DFT results

| formula | space group | system | experiment | functional | transverse acoustic velocity v_T in polycrystalline form [km/s] | elastic Debye temperature θ_D [K] |
|---|---|---|---|---|---|---|
| TiHfTaGe6 | P2 | - | - | SevenNet-0 (machine-learned potential) | 2.233 | 291.5 |
| Hf2Zr2Co4ZnCd | C2 | - | - | PET-OMat-S (machine-learned potential) | 1.950 | 258.1 |
| Pt4Pd4ZnAg | C2/m | - | - | PET-MAD-S 1.6 (machine-learned potential) | 1.684 | 229.0 |
| Y6AlGaN2 | Fm-3m | - | - | PET-OMat-S (machine-learned potential) | 3.647 | 430.0 |
| RbI | P6₃/mmc, no. 194 | - | RbI (Fm-3m): transverse speed of sound = 1.2 km/s (at 298 K); RbI (NaCl type, Fm-3m): Debye temperature = 115 K | r²SCAN | 1.206 | 108.3 |
| WCu₅ | R32, no. 155 | - | - | GGA-PBEsol | 2.001 | 292.5 |
| TiMoCo | Imm2, no. 44 | - | - | GGA-PBEsol | 2.782 | 390.7 |
| RhPdIn2 | P4/mmm | started as P4/mmm (form 2) | - | GGA-PBEsol | 1.840 | 242.4 |
| Ba₂SrO₃ | C2/m, no. 12 | ordered, space group C2 | - | rigid-ion Morse (force field) | 2.359 | 290.8 |
| AlIn₃O₄ | Amm2, no. 38 | - | - | MACE-MPA-0+D3(BJ) (machine-learned potential) | 2.151 | 280.7 |
| Ti4CrMoCo2 | P4/mmm | - | - | r²SCAN | 3.301 | 450.9 |
| Mn₅Rh | P4/mmm, no. 123 | - | - | GGA-PBEsol | 2.885 | 424.7 |
| Mn₆ZnGe | P-6m2, no. 187 | - | - | r²SCAN | 2.854 | 382.9 |
| WMoRhAg | Pmmm, no. 47 | - | - | HSE | 2.579 | 349.0 |
| Zr₈In₄Al₃Ga | I4/mmm, no. 139 | - | - | PET-MAD-S 1.6 (machine-learned potential) | 2.711 | 328.3 |
| Zr₃ON | R3c, no. 161 | - | - | MACE-MPA-0 (machine-learned potential) | 3.669 | 498.0 |
| Fe₆IrGa | R-3m, no. 166 | - | - | r²SCAN | 2.680 | 385.3 |
| B₇NP₆ | I-4m2, no. 119 | - | - | GFN1-xTB (tight binding) | 6.662 | 983.1 |
| BeCd₃S₂Te₂ | Fmm2, no. 42 | - | - | GGA-PBEsol | 1.948 | 220.2 |
| Cd₄S₃Te | Cm, no. 8 | - | - | GGA-PBEsol | 1.733 | 194.2 |
| TaP | P-6m2, no. 187 | - | - | r²SCAN | 3.445 | 453.3 |
| CuHg₂GaTe₂S₂ | C2, no. 5 | - | - | PET-OMat-S (machine-learned potential) | 1.720 | 190.4 |
| Zn3CdSSeTe2 | Cm | - | - | MACE-MPA-0 (machine-learned potential) | 1.968 | 217.9 |